DFT results

Formula; Space group; System; experimental value; Functional; Remark; Result
RhPt; R-3m; (01-15) surface plane; -; r2SCAN; -; work function φ 5.0 eV
PdNi2Al3; P4/mmm; -; -; PBEsol; -; bulk resistivity at room temperature 8 μΩ-cm
Ba3MnNb2O9; P-3m1; -; volume 13.93 Å³/atom (diffraction); r2SCAN+U; -; atomic volume 14 Å^3/atom
Hf3NiPd3As4; Pm; -; -; r2SCAN; -; atomic volume 17 Å^3/atom
Nb2O2(SO4)3; Pna21; -; -; HSE06; -; "calculated min. direct gap 4.78 eV; calculated E_g^SOC 4.74 eV"
K4BiTa3O12; Im-3m; -; -; HSE06; -; calculated E_g^SOC 2.35 eV
AgTaCu2; P-6m2; -; -; rev-vdW-DF2; doubtful: it includes the strain energy of another functional's geometry; ΔE_f 0.2 eV/atom
FeCo3; I4/mmm; -; -; r2SCAN; -; "CIELAB lightness L* 84; CIELAB a* -2; b* (CIELAB color) 7; CIELAB chroma 7"
HfNi5Sb; P4/mmm; -; -; r2SCAN; -; "NN Ni–Sb separation 2.55 Å; NN Hf–Ni separation 2.61 Å"
Y2CoZn16; R3m; -; -; r2SCAN; -; net magnetization 0.0 Bohr magnetons per atom
AgCuO2; P63/mmc; -; -; r2SCAN+U; -; "E_hull 25 meV per atom; mass density 7.21 g/cm3"
CsRb3K4Br8; R-3m; -; -; r2SCAN+rVV10; -; "Rb NQCC (absolute value) 4.22 MHz; highest zero-field quadrupole resonance frequency of the Rb nuclei 2.22 MHz"
Sc4Ru2ZnGa; R-3m; -; -; r2SCAN; -; "unscreened free-carrier plasma energy ħω_p 4.33 eV; lowest plasmon energy ħω_pl 13.66 eV; solar absorptance α_s (opaque) 45 %; T_vis of a 10 nm film 28 %; spectral extent of optical hyperbolicity 0.00 eV; ⟨ε_2^inter⟩ (800–2500 nm) 31"
scandium sesquisulfide (Sc2S3); Fddd; neutral missing scandium atom, Wyckoff position 16g (0.12, 0.12, 0.04), Sc-rich limit; -; r2SCAN; -; unrelaxed formation energy E_f 9.67 eV
Na3BaSr2Sb3; Amm2; 300 K; -; r2SCAN+rVV10; -; "third-order force as a percentage of the second-order force for classical thermal displacements 20; four-phonon percentage of the total scattering rate of heat-carrying phonons 8; percentage of lattice thermal conductivity from wave-like tunnelling 4"
Pd4AuB; C2/c; -; -; r2SCAN; -; density of states at the Fermi level 0.30 per eV per atom
barium orthovanadate (Ba3V2O8); R-3m; hydrogen interstitial; -; r2SCAN with HSE06 band edges; further charges may be stable; "(0/+1) thermodynamic transition level above the valence band edge 4.08 eV; donor ionization energy (0/+1) 1.30 eV; acceptor ionization energy (−1/0) 4.48 eV; (−1/0) thermodynamic transition level below the conduction band edge 0.90 eV"
GeSi7; P-4m2; +4.5% biaxial strain in the (001) plane; -; PBEsol; -; atomic volume 21 Å^3/atom
Sc10Ga3Sb3; P-62m; -; -; r2SCAN+rVV10; -; atomic volume 22 Å^3/atom
RuBr3Cl; Cmcm; -; -; r2SCAN+rVV10; -; net magnetization 0.0 Bohr magnetons per atom
β-Ga2O3; C2/m; Ca on Ga's site next to Fe on Ga's site; -; PBE0; -; "association energy (Ca_Ga× + Fe_Ga• → (Ca_Ga–Fe_Ga)•, > 0 is attractive) 0.56 eV; association energy (Ca_Ga× + Fe_Ga× → (Ca_Ga–Fe_Ga)×, > 0 is attractive) 0.58 eV; association energy (Ca_Ga′ + Fe_Ga× → (Ca_Ga–Fe_Ga)′, > 0 is attractive) 0.07 eV"
Sc2MoRh5B2; P4/mbm; -; -; r2SCAN; -; "ε_1 at 633 nm 11; dielectric loss factor ε″ at 633 nm wavelength 20"
KCuTiTeSe2; Cmcm; -; -; r2SCAN+rVV10; -; "NN Cu–Se separation 2.36 Å; NN Cu–Te separation 2.55 Å; NN Ti–Se separation 2.60 Å; NN K–Se separation 3.28 Å"
Cu2Al2TeSe3; C2; (110) surface plane; -; r2SCAN+rVV10; -; surface energy σ 0.6 J m⁻²